{"formula": "ZnHgB4C2Si2", "sg": "Pm", "xc": "LDA", "E_f [eV per atom]": 0.5}
{"formula": "CaPdCuGe2", "sg": "I-4m2, No. 119", "xc": "PBEsol", "cell volume per atom [Å3/atom]": 18}
{"formula": "zinc-blende carborundum", "case": "ε_[110] = +1.6%, uniaxial", "xc": "PBEsol", "harmonic average of the effective mass of holes over crystal directions [m₀]": 0.490, "strain energy per atom [meV per atom]": 3.344, "uniaxial tensile stress (negative in compression) [GPa]": 6.969, "experimental value": "unstrained SiC (3C, F-43m): hole mass 0.45 m_e"}
{"formula": "BaAu2As2", "sg": "I4/mmm, No. 139", "xc": "r2SCAN", "ρ_calc [g/cc]": 9.64, "energy relative to competing phases [meV per atom]": 108, "cohesive energy per atom [eV per atom]": 3.49, "electronic DOS g(EF) [per eV per atom]": 0.21}
{"formula": "ScAlN2", "sg": "P3m1, No. 156", "xc": "GW (G0W0 from PBE)", "calculated band gap Eg [eV]": 4.3}
{"formula": "HgMnF6", "sg": "R-3, No. 148", "xc": "PBE", "net spin moment [μ_B/atom]": 0.4}
{"formula": "GaAl2BAs4", "sg": "Cm", "xc": "SevenNet-l3i5 (machine-learned potential)", "remark": "without LO-TO splitting", "highest-frequency Γ mode without LO–TO splitting [cm^-1]": 536}
{"formula": "Hf2ZrAu", "sg": "P42/mmc", "xc": "r2SCAN", "net spin moment [μ_B/atom]": 0.0}
{"formula": "HfSnO4", "sg": "Cmmm", "xc": "LDA", "calculated band gap Eg [eV]": 2.3}
{"formula": "SrGaGeH", "sg": "P3m1, No. 156", "case": "ε_biax = +1.5% in the (0001) plane, all other strains zero", "xc": "PBEsol", "average nearest-neighbor distance [Å]": 2.128, "minimum first-shell coordination distance d_min of H [Å]": 1.746, "first-shell H bond distance (max.) [Å]": 1.746}
{"formula": "Na3TmHg2Pb2", "sg": "P4/mmm, No. 123", "xc": "r2SCAN", "ρ_calc [g/cc]": 8.35, "electronic DOS g(EF) [per eV per atom]": 0.415}
{"formula": "InGaS2", "sg": "P-3m1", "case": "sheet, 2 layers", "xc": "PBE+D3(BJ)", "average nearest-neighbor distance [Å]": 2.443, "thickness t measured between outermost atomic centres [Å]": 12.86, "mean interlayer distance [Å]": 8.033}
{"formula": "lithium trifluoroberyllate", "sg": "Cc, No. 9", "xc": "r²SCAN+rVV10", "lowest zone-center optical phonon frequency [cm^-1]": 84, "highest phonon frequency at Γ with the non-analytical term correction [cm^-1]": 1094}
{"formula": "Sc2GaN3", "sg": "Immm, No. 71", "xc": "r2SCAN", "minimum optical phonon frequency ω_min at the Γ point (imaginary modes negative) [cm^-1]": 58.69}
{"formula": "β-tin elemental silicon", "sg": "I41/amd, No. 141", "xc": "PET-OMAD-S (machine-learned potential)", "elastic Debye temperature θD [K]": 521.6, "experimental value": "Si (diamond, Fd-3m): Debye temperature 658 K (below 4 K)"}
{"formula": "wurtzite ZnS", "sg": "P63mc", "case": "-2% biaxial strain in the (0001) plane", "xc": "CHGNet 0.3.0 (machine-learned potential)", "cell volume per atom [Å3/atom]": 20, "experimental value": "unstrained ZnS (P63mc): volume 19.81 Å³/atom (diffraction)"}